When CoNdSb$_3$ (Pbcm) is calculated with DFT-r2SCAN, the states at the Fermi level per eV per atom of its element (Nd 5d) is 0.32, the states at the Fermi level per eV per atom of its element (Co 3d) is 0.87, the states at the Fermi level per eV per atom of its element (Sb 5s) is 0.033 and the states at the Fermi level per eV per atom of its element (Sb 5p) is 0.26.
We ran DFT-r2SCAN on a neutral Cu vacancy in ZrCuGa (Imm2) (24-atom cell) and found that its density of states within about 0.4 eV of the Fermi level is 0.621 states/eV per atom.
When Ru$_2$Ti$_3$W$_5$ (112) (P4/mmm) is calculated with DFT-r2SCAN, the surface energy is 3.4 J/m2.
When BiCrF$_5$ (C2/c) is calculated with r2SCAN+U, the quadrupole coupling size (Cr) is 15.5 MHz and the highest NQR line (Cr) is 7.80 MHz.
When MgNi$_4$Zn (F$\bar{4}$3m) is calculated with DFT-r2SCAN, the states at the Fermi level is 0.90 per eV per atom.
When O$_4$RuTl (P$\bar{1}$) is calculated with DFT-r2SCAN, the formation energy is -0.9 eV/atom.
When Mg on Hf's site next to W on Hf's site in HfZrO4 (Pc) (an ordered alloy) is calculated with DFT-HSE06 (remark: the host may rearrange around Mg_Hf–W_Hf(+3)), the net spin moment (charge +3) is 1 μB.
We ran DFT-r2SCAN on LiAlMo2O8 (P-1) and found that its elastic constant (C24) is -7.2 GPa, its elastic constant (C25) is 2.5 GPa, its elastic constant (C26) is -19.2 GPa, its elastic constant (C34) is 5.7 GPa, its elastic constant (C35) is 20.1 GPa and its elastic constant (C36) is -16.2 GPa.
When Im-3m W(111) on P63/m Ca5P3O12F(0001) is calculated with r2SCAN+rVV10 (remark: this method failed a lab check: work of separation), the work of separation is 1.27 J/m².
We ran DFT-r2SCAN on Mo$_8$Ti (I4/mmm) and found that its formation energy is -0.1 eV/atom.
When AcBrLa$_2$O$_4$ (P4/mmm) is calculated with DFT-r2SCAN, the electron density of states mass is 0.67 m_e, the effective density of conduction states at 300 K is 1.4e+19 per cm³, the distance to the next conduction band is 1.38 eV, the hole mass is 1.9 m_e, the hole density of states mass is 8.2 m_e and the effective density of valence states at 300 K is 5.9e+20 per cm³.
When Ba2Ni4CuSi4 (C2/m) is calculated with DFT-r2SCAN, the interband ε2 (3 eV) is 7.9 and the interband ε2 (5 eV) is 6.7.
We ran DFT-HSE06 on Cu vacancy in Cu2ZnSiSe4 (Pmn21) and found that its transition level above valence band (0/-1) is 0.07 eV and its transition level below conduction band (0/-1) is 1.68 eV.
We ran DFT-r2SCAN on magnesium orthosilicate (P$\bar{3}$m1) and found that its nearest neighbours (Si–O) is 1.61 Å and its nearest neighbours (Mg–O) is 2.05 Å.
When Ag$_6$Ga$_4$Mg (P$\bar{6}$m2) is calculated with DFT-r2SCAN, the permittivity at 633 nm (ε1) is -14 and the permittivity at 633 nm (ε2) is 13.
When MnO$_7$Sc$_3$ (P2$_1$) is calculated with r2SCAN+U, the hole mass (along b) is 1.6 m_e, the hole mass (at 9° from [101]) is 6.1 m_e and the hole mass (at 7° from [10−1]) is 14 m_e.
When AlIn$_3$N$_4$ (Cm) is calculated with HSE06 + SOC, the undoped Seebeck coefficient with scattering by density of states (900 K) is -773 μV/K.
We ran r2SCAN+rVV10 on BrOPa (C2/m) and found that its nearest neighbours (Pa–O) is 2.29 Å and its nearest neighbours (Pa–Br) is 3.07 Å.
We ran r2SCAN+rVV10 on Si$_{28.4}$Mg$_{15.3}$O$_{24.8}$N$_{31.5}$ glass (remark: a learned potential made the glass) and found that its electronic dielectric constant is 3.36 and its static dielectric constant is 8.73.
We ran DFT-PBEsol on Pb7Se5Te2 (R-3m) (remark: doubtful) and found that its hole mass (harmonic mean over directions) is 0.110 m_e.
We ran r2SCAN with hybrid band edges on the a-AlYO$_3$/GaN interface (remark: a learned potential made the glass) and found that its hole barrier is 1.379 eV.
When MoScV$_4$ (F$\bar{4}$3m) is calculated with HISS (remark: without LO-TO splitting), the highest zone-center phonon is 271 cm-1.
When AsCrFeO$_3$Sr$_2$ (P4/nmm) (at 300 K) is calculated with DFT-r2SCAN, the median speed (heat carriers along the worst direction) is 2.2 km/s and the median lifetime (heat carriers along the worst direction) is 33 ps.
When Sr3Sc2O5Se (P4/mmm) is calculated with DFT-r2SCAN, the elastic constant (C11) is 181 GPa, the elastic constant (C12) is 99.3 GPa, the elastic constant (C13) is 48.5 GPa, the elastic constant (C33) is 112 GPa, the elastic constant (C44) is 29.2 GPa and the elastic constant (C66) is 80.8 GPa.
When Ca3ScPt4 (P4/mmm) is calculated with DFT-r2SCAN, the bulk modulus is 88 GPa.
We ran DFT-r2SCAN on Ni3Ge2 (Cmcm) and found that its formation energy is -0.2 eV/atom.
When Na$_3$P$_2$SbSr$_3$ (P$\bar{6}$2m) is calculated with PET-OMAD-S (machine-learned potential), the elastic constant C44 is 29.21 GPa, the Poisson's ratio (Hill average) is 0.201, the longitudinal speed of sound in a polycrystal is 4.414 km/s, the transverse speed of sound in a polycrystal is 2.701 km/s and the elastic Debye temperature is 297.5 K.
When terbium chromate(V) (I4$_1$22) is calculated with r2SCAN+U and HSE06, the strongest infrared line is 760 cm-1, the strongest infrared line's intensity is 2177 km/mol, the total infrared intensity is 5765 km/mol and the highest polar longitudinal frequency is 947 cm-1.
We ran DFT-r2SCAN on C$_2$Sr$_5$Te (Pmm2) and found that its formation energy is -0.5 eV/atom.
We ran DFT-r2SCAN on CGaHfTi$_2$ (P4/mmm) and found that its quadrupole coupling size (Ti) is 79.9 MHz, its highest NQR line (Ti) is 17.1 MHz, its field gradient Vzz (Ga) is 2.33 ×10²¹ V/m², its field gradient's asymmetry (Ga) is 0.00, its quadrupole coupling size (Ga) is 9.65 MHz and its highest NQR line (Ga) is 4.83 MHz.
In the lab, La4O12Ti3 (R-3) at ambient pressure shows a band gap of 3.95 eV (powder, diffuse reflectance onset). We ran PBE0 on La$_4$O$_{12}$Ti$_3$ (R$\bar{3}$) (at 12 GPa) and found that its calculated smallest direct gap is 5.337 eV.
We ran DFT-HSE06 on LiMnAsO4 (Pnma) and found that its electronic permittivity is 3.07, its refractive index is 1.75, its birefringence is 0.015, its reflectance below the gap is 0.075 and its electronic polarisability is 7.93 Å³ per formula unit.